Simulation summary

crystal, space group, case, theory, result, observed
high-temperature tetragonal NbO₅P, -, -, SevenNet-0+D3(BJ) (machine-learned potential), volume per atom 12.4 A^3/atom, "NbO5P (P4/n): volume = 11.97 Å³/atom (298 K, diffraction)"
monoclinic BiF₆Rb₂, P2₁/c, -, r²SCAN, conduction-band effective mass at 10° from the normal to the (001) plane 1.8 m₀; electron m* (∥ b) 2.0 m₀; me* (10° from [100]) 2.1 m₀, -
monoclinic CuGe₃NiO₈, Cm, biaxially strained by -0.75% in the (100) plane, HSE, d_max from O to its first coordination shell 2.109 Å; lattice strain perpendicular to the (100) planes 0.517 %, -
orthorhombic NbO₄Sc, Cmmm, -, r²SCAN, calculated smallest direct gap 2.69 eV, "NbO4Sc (monoclinic wolframite-type, P2/c): band gap = 4.8 eV (powder, UV-vis diffuse reflectance)"
rhombohedral BaNb₂O₁₁V₂, R3̄m, hole transport, HSE06 + spin-orbit coupling, highest power factor normalised by the relaxation time at 300 K 9.5 ×10¹⁰ W/(m K² s); highest power factor normalised by the relaxation time at 600 K 24 ×10¹⁰ W/(m K² s); highest power factor normalised by the relaxation time at 900 K 34 ×10¹⁰ W/(m K² s), -
trigonal Cl₁₈CsErTa₆, P3̄1c, -, r2SCAN+rVV10, volume per atom 24.0 A^3/atom, -
WZ AlAs, -, absolute temperature 300 K, r²SCAN, κ_lat (a axis) 86 W/(m K); b-axis lattice thermal conductivity 86 W/(m K); c-axis lattice thermal conductivity 85 W/(m K), AlAs (F-43m): thermal conductivity = 0.91 W/(cm K)
orthorhombic InSn₃Y₂, Cmmm, -, r²SCAN, interband ε2 at 3 eV 15; interband ε2 at 5 eV 7.6, -
Mg6ZrS8, Fm-3m, -, GGA-PBEsol, ΔEf -1.49 eV atom⁻¹, -
tetragonal AlBa₄P₄, P4₂/nmc, -, r2SCAN+rVV10, magnetic moment at the P site 0.10 μ_B, -
orthorhombic AgMnRb₂S₄, Fddd, -, r2SCAN+rVV10, 4p orbital population per Rb atom (occupied states) 6.0; occupied Rb 4p band center relative to the valence band maximum -10.93 eV; 4d orbital population per Ag atom (occupied states) 9.6; occupied Ag 4d band center relative to the valence band maximum -4.21 eV; 3d orbital population per Mn atom (occupied states) 5.4; occupied Mn 3d band center relative to the valence band maximum -3.22 eV, -
Ibam Na3AgO2(011) on C2/c LaNbO4(110), -, -, r2SCAN+rVV10, work of separation W_sep 1.60 J/m²; shortest film–substrate distance 2.11 Å; interfacial dipole energy -0.336 eV, -